Calculations on Pb3(PO4)2 (C2/c, no. 15) with DFT (r2SCAN) yield an atomic volume of 15.2 Å³/atom. Experiment gives Pb3(PO4)2 (C2/c) a volume of 13.91 Å³/atom (298 K, diffraction).

With r²SCANh, we obtain for Na2CaMg3Al2S8 (P1, no. 1) an atomic volume of 23.7 Å³/atom.

Calculations on MgHf3N4 (Pm-3m, no. 221) with PET-OMAD-S (machine-learned potential) yield an atomic volume of 11.1 Å³/atom.

Calculations on a random substitutional alloy of Mg1.75Ni0.25GeO4 (Fd-3m, no. 227) with r²SCAN+U yield an atomic volume of 10.0 Å³/atom.

With DFT (r2SCAN), we obtain for LaNi2Au3 (Imm2, no. 44) an atomic volume of 17.5 Å³/atom.

With r²SCAN+D3(BJ), we obtain for PdSe2Br6 (P-1, no. 2) (at 1 GPa) an atomic volume of 28.6 Å³/atom.

Calculations on Zn2SiSe4 (Fd-3m, no. 227) with DFT (r2SCAN) yield an atomic volume of 21.1 Å³/atom.

With r²SCAN+U, we obtain for K2MnU3O11 (R-3c, no. 167) an atomic volume of 14.7 Å³/atom. Experimentally, it has a volume of 14.58 Å³/atom (296 K, diffraction).

With r²SCAN+rVV10, we obtain for C3H7N2O4PS (P2_1/c, no. 14) an atomic volume of 10.5 Å³/atom. In the lab, it shows a volume of 11.09 Å³/atom (120 K, diffraction).

With r²SCAN+rVV10, we obtain for Sr3Bi2O (Pbam, no. 55) an atomic volume of 30.4 Å³/atom.

Calculations on Ta3AlC (Cmcm, no. 63) with DFT (r2SCAN) yield an atomic volume of 14.8 Å³/atom.

With r²SCAN+rVV10, we obtain for Rb2KCdBr5 (I4/mcm) an atomic volume of 34.4 Å³/atom.

Calculations on Pd4PtSn (Cmmm, no. 65) with DFT (r2SCAN) yield an atomic volume of 15.7 Å³/atom.

With DFT (r2SCAN), we obtain for Sc5MgP6 (C2/m, no. 12) an atomic volume of 18.9 Å³/atom.

Calculations on CsBi3Se5 (Pnma, no. 62) with DFT (PBE) yield an atomic volume of 34.3 Å³/atom. When it is measured, the volume is 32.86 Å³/atom (293 K, diffraction).

Calculations on Sc3O (P6_322, no. 182) with DFT (r2SCAN) yield an atomic volume of 17.8 Å³/atom.

With DFT (r2SCAN), we obtain for aluminate sodalite Cd4Al6O12Te an atomic volume of 15.7 Å³/atom.

Calculations on Ca2Cu2AsSb (Amm2, no. 38) with PET-OMat-S (machine-learned potential) yield an atomic volume of 22.0 Å³/atom.

With DFT (r2SCAN), we obtain for Ta2Mo3Fe (R-3m, no. 166) (remark: doubtful) an atomic volume of 16.2 Å³/atom.

Calculations on Mn3(SeO3)4 (P-1, no. 2) with r²SCAN+U+rVV10 yield an atomic volume of 13.9 Å³/atom.

With DFT (r2SCAN), we obtain for Li3Pu2HfSe6 (C2/m) an atomic volume of 23.3 Å³/atom.

Calculations on LaTlInYSe4 (P2/m, no. 10) with DFT (r2SCAN) yield an atomic volume of 30.4 Å³/atom.

With DFT (r2SCAN), we obtain for IrPd8 (I4/mmm, no. 139) an atomic volume of 14.9 Å³/atom.

Calculations on In4As3Sb (Pmm2) with DFT-LDA yield an atomic volume of 29.1 Å³/atom.